Within r²SCAN+rVV10, NaSrP in P-62m, no. 189 is found to have a bulk modulus of 42 GPa.
La2Pd4AgAl3 in P-4m2 was studied in DFT (r2SCAN), where its bulk modulus equals 101 GPa.
rutile GeO2 was studied in MS2, where its bulk modulus equals 240 GPa. Measurements on it find a bulk modulus of 265 GPa (rutile).
Within DFT (r2SCAN), NbPd5 in Cmmm, no. 65 is found to have a bulk modulus of 196 GPa.
Within PBEsol, Reuss's bound at 300 K, on the crystal relaxed again in that, otavite (CdCO3) is found to have a bulk modulus of 91 GPa. Measurements on it find a bulk modulus of 98 GPa (powder, 295 K, X-ray P-V data to 7.3 GPa).
Within DFT (r2SCAN), alpha-HfF4 is found to have a bulk modulus of 114 GPa.
La6SbAs2Te3 in C2/m was studied in PET-MAD-S 1.6 (machine-learned potential), where its bulk modulus equals 57 GPa.
Within DFT (r2SCAN), Ce2Rh2Ga in C2/c, no. 15 is found to have a bulk modulus of 86 GPa.
Within r²SCAN+rVV10, B1 LaAs is found to have a bulk modulus of 72 GPa. Measurements on LaAs (Fm-3m) find a bulk modulus of 92 GPa.
Within DFT (r2SCAN), EuIr4B4 in P4_2/n, no. 86 is found to have a bulk modulus of 237 GPa.
Within DFT (r2SCAN), Ag2O3 in Fdd2, no. 43 is found to have a bulk modulus of 95 GPa.
RhPd4 in I4/m, no. 87 was studied in DFT (r2SCAN), where its bulk modulus equals 195 GPa.
Li2CdSn in F-43m was studied in DFT (r2SCAN), where its bulk modulus equals 43 GPa.
Ca2VPt7P3 in I-4m2 was studied in DFT (r2SCAN), where its bulk modulus equals 165 GPa.
Within SevenNet-l3i5 (machine-learned potential), Er2SbO2 in I4/mmm, no. 139 is found to have a bulk modulus of 74 GPa.
Cu4SnP10 in R3m, no. 160 was studied in DFT (r2SCAN), where its bulk modulus equals 66 GPa.